| Formula | Symmetry | measured | Method | Result |
|---|---|---|---|---|
| Ca2LaF7 | I4/mmm | - | HSE06 | calculated lowest direct bandgap 8.39 eV; D_calc 4.48 g/cm3 |
| tetragonal spinel CdMn2O4 | - | - | r2SCAN+U | calculated lowest direct bandgap 1.60 eV |
| LaSeS | P21/c | - | HSE06 | calculated lowest direct bandgap 1.55 eV |
| Hg2CdO3 | Cmcm | - | r2SCAN+rVV10 | calculated lowest direct bandgap 1.37 eV |
| I4O10 | P-1 | - | r2SCAN+D4 | calculated lowest direct bandgap 3.05 eV |
| SnS | Ama2 | SnS (orthorhombic, Pnma): smallest direct gap = 1.3 eV | rev-vdW-DF2 | calculated lowest direct bandgap 0.70 eV |
| AlHSe | P212121 | - | r2SCAN+rVV10 | calculated lowest direct bandgap 3.49 eV |
| Zn4B6O13 | I-43m | band gap = 5.71 eV (UV cutoff edge in transmission) | HSE06 | calculated lowest direct bandgap 5.66 eV |
| Ba3(BO3)P | P63/mmc | - | HSE06 | calculated lowest direct bandgap 2.52 eV |
| PbBi2Ta2O9 | Fmm2 | - | HSE06 | calculated lowest direct bandgap 4.26 eV |
| Fe2OBr4 | C2/m | - | r2SCAN+U+rVV10 | calculated lowest direct bandgap 1.98 eV |
| MgMo2S7 | P-421m | - | HSE06 | calculated lowest direct bandgap 2.16 eV |
| gurimite (Ba3V2O8) | - | band gap = 3.57 eV (powder, UV-vis diffuse reflectance), density = 5.14 g/cm³ (hexagonal, 298 K) | r2SCANh | calculated lowest direct bandgap 5.31 eV; D_calc 5.19 g/cm3 |
| half-Heusler YNiBi | - | - | PBE | calculated lowest direct bandgap 0.42 eV |
| LuBi3O4Se2 | Cm | - | HSE06+D3 | calculated lowest direct bandgap 2.05 eV; D_calc 9.31 g/cm3; decomposition energy (negative if stable) 15 meV per atom |
| Ni2MnI2 | P-3m1 | - | HSE06 | calculated lowest direct bandgap 1.62 eV |
| Mn2SnS4 | Cmmm | - | r2SCAN | calculated lowest direct bandgap 1.05 eV |
| HgZnSiTe4 | I-4 | - | HSE06 | calculated lowest direct bandgap 1.42 eV |
| Cu2ZnSnSeS3 | P1 | - | HSE06 | calculated lowest direct bandgap 1.29 eV; D_calc 4.81 g/cm3; decomposition energy (negative if stable) 4 meV per atom |
| Rb2Pt3O4 | Fmmm | - | HSE06 | calculated lowest direct bandgap 2.91 eV; D_calc 8.07 g/cm3 |
| ZnSiN2 | Pmc21 | - | HSE06 | calculated lowest direct bandgap 4.23 eV; D_calc 4.91 g/cm3; decomposition energy (negative if stable) 55 meV per atom |
| LiBH4 | F-43m | - | HSE06 | calculated lowest direct bandgap 8.59 eV |
| Hg3BeTe4 | P-43m | - | HSE06 | calculated lowest direct bandgap 0.88 eV; D_calc 7.37 g/cm3; decomposition energy (negative if stable) 34 meV per atom |
| NbOBrCl | C2 | - | HSE06 | calculated lowest direct bandgap 1.93 eV |